{"formula": "CaZrGe2O7", "sg": "C2, monoclinic", "xc": "DFT (r2SCAN)", "NLO coefficient d_powder [pm/V]": 1.09, "maximum second-order NLO coefficient d for co-polarized fundamental and SH waves [pm/V]": 1.53, "Miller's ratio [pm/V]": 0.077}
{"formula": "P-phase Cu2MoS4", "case": "copper interstitial (Cu(i))", "xc": "r2SCAN+rVV10 with HSE06 band edges", "zero-phonon transition energy for electron capture by the q = +1 defect [eV]": 1.19, "reorganization energy for electron capture by the q = +1 defect [eV]": 0.82}
{"formula": "tetradymite-type Sb2Te2Se", "sg": "R-3m, rhombohedral", "measured": "band gap 0.34 eV (296 K, optical transmission)", "xc": "r2SCAN+rVV10", "remark": "without spin-orbit coupling", "computed energy gap [eV]": 0.19}
{"formula": "Mg2CoCr3S8", "sg": "R-3m, rhombohedral", "xc": "DFT (r2SCAN)", "largest sphere-integrated spin magnetisation [μB]": 2.76}
{"formula": "Sr6Al2Bi", "sg": "Immm", "xc": "DFT (r2SCAN)", "ρλ figure of merit along the worst transport axis [×10⁻¹⁶ Ω m²]": 102, "spin polarisation of the current [%]": 33}
{"formula": "1T-TaS2", "case": "uniaxial strain ε = +3.6% along [11-20]", "xc": "r2SCAN+D3(BJ)", "softest optical mode frequency at q = 0 (negative if unstable) [cm^-1]": 211.6}
{"formula": "SrCuSeF", "sg": "P4/nmm, tetragonal", "case": "(101) surface plane, Sr-terminated, with CuF beneath", "xc": "DFT (r2SCAN)", "vertical relaxation of surface strontium (negative towards the centre of the slab) [Å]": -0.21}
{"formula": "La5Si3O", "sg": "P63/mcm", "case": "B substituting for O, 1 in 4", "xc": "hybrid DFT (HSE06)", "DOS near E_F (about ±0.4 eV) [states/eV per atom]": 0.410}
{"formula": "CuZn3InS5", "sg": "P1, triclinic", "case": "magnesium dopant on a copper site (Mg(Cu)), at (0.5, 0.87, 0.4), Wyckoff 1a", "xc": "r2SCAN with HSE06 band edges", "remark": "further charges may be stable", "no. of unpaired electrons for defect charge +1": 0.00, "no. of unpaired electrons for defect charge 0": 1}
{"formula": "Ba2TeS", "sg": "R-3m", "xc": "r2SCAN+rVV10", "hole effective mass m_h* in the (001) plane [m_e]": 0.71, "m*_h,∥c [m_e]": 1.2}
{"formula": "MoSnSb", "sg": "Fddd, orthorhombic", "xc": "DFT (r2SCAN)", "ε_1 at 633 nm": 12, "imaginary part of the dielectric constant at a wavelength of 633 nm": 18}
{"formula": "YPd2Au8", "sg": "C2/m, monoclinic", "xc": "DFT (r2SCAN)", "DOS at the Fermi level (SOC included) [per eV per atom]": 0.38}
{"formula": "La2Pt5Zn5", "sg": "Pmmm", "xc": "DFT (r2SCAN)", "E_f [eV atom⁻¹]": -0.82}
{"formula": "YCu7O12", "sg": "Im-3, cubic", "case": "(110) surface plane, terminated by half a layer of O, with 2 O and O beneath, from the bulk band edges", "xc": "DFT (r2SCAN)", "E_vac − E_VBM [eV]": 6.58}
{"formula": "Fm-3m Co2FeAl(110) on F-43m ZnS(110)", "xc": "r2SCAN+rVV10", "closest atomic contact across the interface [Å]": 2.43, "interface dipole potential step ΔV [eV]": 0.132}
{"formula": "Zr2CuZn6", "sg": "P-3m1, trigonal", "xc": "DFT (r2SCAN)", "first-neighbor distance r(Cu–Zn) [Å]": 2.44, "first-neighbor distance r(Zr–Zn) [Å]": 2.91}
{"formula": "NbPd2Au2", "sg": "C2/m, monoclinic", "xc": "DFT (r2SCAN)", "imaginary dielectric function ε_2 (interband only) at 3 eV": 28, "imaginary dielectric function ε_2 (interband only) at 5 eV": 6.5}
{"formula": "FrLaZnSe3", "sg": "Cmcm", "xc": "r2SCAN+rVV10", "distance to the convex hull [meV atom⁻¹]": 0.0, "crystal density [g/cm³]": 5.57, "formation enthalpy with spin-orbit coupling [eV atom⁻¹]": -1.655}
{"formula": "Mg24HgZn4Ni3O32", "sg": "I4/mmm, tetragonal", "xc": "r2SCAN+U", "crystal density [g/cm³]": 4.71, "formation energy ΔE_cp relative to the most competing phases [meV atom⁻¹]": 42}
{"formula": "ordered Ba0.5Sr0.5ZnSi0.75Ge0.25", "sg": "I4mm, tetragonal", "xc": "DFT-PBEsol", "softest optical mode frequency at q = 0 (negative if unstable) [cm^-1]": 66.27}
{"formula": "Li12BiNb3O16", "sg": "R3m", "xc": "hybrid DFT (HSE06)", "computed direct gap E_g^dir [eV]": 4.28}
{"formula": "ordered Mg0.5Zn0.5Se", "sg": "Pmc2_1, orthorhombic", "xc": "hybrid DFT (HSE06)", "computed direct gap E_g^dir [eV]": 2.94}
{"formula": "hexagonal Y(OH)3", "sg": "P6_3/m, hexagonal", "xc": "hybrid DFT (HSE06)", "computed energy gap [eV]": 5.55}
{"formula": "Fe3PtO", "sg": "Pm-3m, cubic", "case": "parallel magnetic moments", "xc": "hybrid DFT (HSE06)", "magnetic moment per atom [μ_B/atom]": 2.03}